Calculated properties

Formula, Symmetry, System, measured, Functional, Result
CaLa2Mg, P4/mmm, -, -, WC, DOS near E_F (about ±0.2 eV) 1.025 states/eV per atom; average electron speed at the Fermi level 2.679 10⁵ m/s
cubic lithium fluoride, #225, -, bulk modulus = 67.1 GPa, optB88-vdW, bulk modulus B_0 72 GPa
orthorhombic manganese(II) metasilicate, #60, -, -, r²SCAN+U, second-order elastic constant C44 60.8 GPa; second-order elastic constant C55 39.3 GPa; second-order elastic constant C66 47.2 GPa
monoclinic HgGeSe, #11, -, -, r²SCAN+rVV10, calculated bandgap energy 0.0 eV
rhombohedral Ba4TeSe3, #166, -, -, GGA-PBEsol, formation energy per atom -2.0 eV per atom
triclinic Y4CoCr3O12, #2, -, -, r²SCAN+U, average second-order on-site IFC of Y atoms 224 N/m; average second-order on-site IFC of Co atoms 399 N/m; average second-order on-site IFC of Cr atoms 379 N/m; average second-order on-site IFC of O atoms 208 N/m
rock-salt PbSe, Fm-3m, "(111) surface, ending in half a plane of Pb over Se, from the bulk band edges", PbSe (Fm-3m): surface electron affinity = 4.2 eV, HSE, surface electron affinity (EA) 3.3 eV
cubic elemental silver, #225, -, Debye temperature = 227 K (from the heat capacity), r²SCANh, Θ_D 214 K
monoclinic SrAgCrSe3, #11, -, -, r²SCAN, main component V_zz of the EFG tensor at Cr 0.71 ×10²¹ V/m²; Cr-site field-gradient asymmetry parameter 0.97; magnitude of e²qQ/h at the Cr site 2.57 MHz; highest-frequency Cr NQR line 1.47 MHz
tetragonal DyBi2O4I, #123, Sn_Bi, -, r²SCAN with HSE06 band edges, ZPL for capture of a valence-band hole (initial charge state -1) 1.25 eV; lattice relaxation energy for hole capture by the -1 charge state 0.67 eV; average phonon energy for hole capture in charge state -1 41 meV; Huang–Rhys factor (lower bound) for hole capture in the -1 charge state 16.5; classical hole capture barrier from the configuration coordinate diagram (initial charge -1) 0.12 eV; emission peak energy for radiative hole capture in charge state -1 0.58 eV
Ti6O2N, P-31m, -, -, r²SCAN, D_calc 5.08 g cm⁻³; ΔE vs. competing phases 23 meV atom⁻¹; cohesive energy per atom 6.07 eV per atom; DOS at the Fermi level 0.67 per eV per atom
GaGeAsSe, P3m1, -, -, HSE, calculated bandgap energy 1.1 eV
RhPd8Zn2, C2/m, -, -, r²SCAN, main component V_zz of the EFG tensor at Rh 1.80 ×10²¹ V/m²; Rh-site field-gradient asymmetry parameter 0.29; main component V_zz of the EFG tensor at Zn 0.42 ×10²¹ V/m²; Zn-site field-gradient asymmetry parameter 0.39; magnitude of e²qQ/h at the Zn site 1.23 MHz; highest-frequency Zn NQR line 0.357 MHz
orthorhombic KCuNpS3, #63, -, "volume = 23.42 Å³/atom (296 K, diffraction)", r²SCAN, atomic volume 24 Å³ per atom
TaNb6Al, Cmmm, -, -, r²SCAN, bulk modulus B_0 171 GPa
tetragonal Y2CoZnC, #123, -, -, r²SCAN, largest spin magnetic moment in an atom-centered sphere 1.12 Bohr magnetons
rhombohedral Rb2MnU3O12, #166, -, -, r²SCAN+U, energy above the hull (EAH) 45 meV atom⁻¹; D_calc 6.08 g cm⁻³
baddeleyite-type niobium(V) oxynitride, #14, mobile electrons, -, HSE06+SOC, Seebeck coefficient S at T = 600 K and doping concentration 1e+18 cm⁻³ -690 μV K⁻¹; Seebeck coefficient S at T = 600 K and doping concentration 1e+19 cm⁻³ -493 μV K⁻¹; Seebeck coefficient S at T = 600 K and doping concentration 1e+20 cm⁻³ -306 μV K⁻¹; Seebeck coefficient S at T = 600 K and doping concentration 1e+21 cm⁻³ -162 μV K⁻¹
trigonal LiAgNpBr6, #163, -, -, r²SCAN+U, average Bader volume per Li atom 4.0 Å^3; average Bader volume per Ag atom 20.7 Å^3; average Bader volume per Np atom 19.6 Å^3; average Bader volume per Br atom 36.8 Å^3
monoclinic Au6Sn2Si, #14, -, -, r²SCAN, atomic volume 20 Å³ per atom
orthorhombic PrV2O6(IO3), #57, -, -, r²SCAN, average second-order on-site IFC of Pr atoms 181 N/m; average second-order on-site IFC of V atoms 672 N/m; average second-order on-site IFC of I atoms 634 N/m; average second-order on-site IFC of O atoms 241 N/m
Zr3Ti3SiAs2, P-62m, -, -, r²SCAN, "L* 81; a* -1; CIELAB b* (+ yellow, − blue) 21; C*_ab 21"
ML BiOCl/PdTe2, -, -, -, r²SCAN+rVV10, rigid work of separation 0.219 J/m2; vertical distance between the monolayer and the surface 3.381 Å; contact work function 4.790 eV; vacuum level shift on adding the 2D layer -0.035 eV
trigonal PdPt2Te6, #162, -, -, HSE, calculated bandgap in the monolayer limit 0.79 eV